Simulation summary

InAl2AsP2 (P3m1)
functional: PBE0
calculated bandgap energy: 2.72 eV

ordered NbAs₀.₂₅P₀.₇₅ (Pmm2), (001) plane strained biaxially by -3%
functional: HSE
calculated bandgap energy: 0.00 eV

pyrite-type manganese ditelluride
functional: HSE
calculated bandgap energy: 0.46 eV

Mg1 S3 Zn2 (Imm2)
functional: G0W0 with spin-orbit coupling
calculated bandgap energy: 4.25 eV

silicon(IV) oxide (SiO₂) (P6₃22), uniaxially strained by -2.4% along [0001]
functional: HSE
calculated bandgap energy: 7.26 eV
experiment: unstrained SiO2 (quartz, P3121): band gap = 9.0 eV (approximate)

K3In3Ge12Si8 (Pm-3n)
functional: HSE
calculated bandgap energy: 1.14 eV

Na2 Pt1 Te2 (Cmc2₁)
functional: r2SCAN+rVV10
calculated bandgap energy: 0.93 eV

dipotassium sodium citrate (C₆H₅K₂NaO₇) (P1̄)
functional: HSE
calculated bandgap energy: 6.24 eV

Ca3Mg6Sb2PAs3 (P31m)
functional: sX-LDA
calculated bandgap energy: 1.42 eV

In2 Ni1 Rh1 (Fm3̄m)
functional: HSE12
calculated bandgap energy: 0.00 eV

K2NpF8 (I4/mmm)
functional: HSE
calculated bandgap energy: 3.28 eV

Bi3 O7 Ru1 (P1̄)
functional: HSE
calculated bandgap energy: 1.27 eV

thortveitite-type indium digermanate (C2/m), ε_biax = +1.5% in the (001) plane, all other strains zero
functional: HSE
calculated bandgap energy: 3.62 eV
experiment: unstrained In2Ge2O7 (C2/m): band gap = 4.43 eV

Ir1 La2 Mg4 Rh1 (Amm2)
functional: HSE12s
calculated bandgap energy: 0.00 eV

Bi2 Ge1 S1 Tl4 (I4̄2m)
functional: HSE
calculated bandgap energy: 0.00 eV

ZnAlGeN3 (P61)
functional: r²SCAN
calculated bandgap energy: 2.47 eV

Ag1 Au1 Li2 P4 (P1), SL with (m, n) = (1, 1)
functional: CAM-B3LYP
remark: doubtful: the step to a band edge, which was taken from another method's bands, may not hold here
calculated bandgap energy: 2.95 eV

In2GaP2As (Immm), at 20 GPa
functional: HSE
calculated bandgap energy: 0.00 eV

Co1 Ge3 La1 (I4mm)
functional: r2SCAN+rVV10
calculated bandgap energy: 0.00 eV
experiment: band gap = 0 eV (a metal, no gap)

Ba2InOsO6 (Fm-3m)
functional: HSE
calculated bandgap energy: 2.41 eV

Cl2 Co2 O3 Te1 (P2₁/m)
functional: HISS
calculated bandgap energy: 4.69 eV

Pu (Fddd), (010) surface, 4.1 Å film
functional: HSE
calculated bandgap energy: 0.00 eV
experiment: bulk Pu (γ, orthorhombic, Fddd): band gap = 0 eV (metallic, no gap)

O6 Ra1 Sn1 Sr1 Zr1 (F4̄3m)
functional: HSE
calculated bandgap energy: 5.79 eV

Al1 B2 N3 (I4̄m2), (001) plane strained biaxially by +0.5%
functional: RS-DDH
calculated bandgap energy: 5.05 eV

Bi1 Ca1 Cr1 O5 (P2₁/c)
functional: r2SCAN+U
calculated bandgap energy: 0.54 eV

Hg4 Se2 Te5 Zn3 (R3m)
functional: GAM
calculated bandgap energy: 0.00 eV

C₆H₂N₂TeBr₂ (P2₁/c)
functional: r²SCAN
calculated bandgap energy: 1.73 eV

CaAgTeI (R-3m)
functional: DSH
calculated bandgap energy: 3.60 eV

CoPdSn (P4/nmm)
functional: r²SCAN
calculated bandgap energy: 0.00 eV

H1 Mg1 P1 Ra1 (P3m1), in the RaMgAsH lattice
functional: HSE
calculated bandgap energy: 2.58 eV

KNaGa2Si2 (P4mm), on the lattice of KNaAl2Si2
functional: HSEsol
calculated bandgap energy: 0.00 eV

Tl3AcU2Te6 (C2/m)
functional: HSE
calculated bandgap energy: 1.03 eV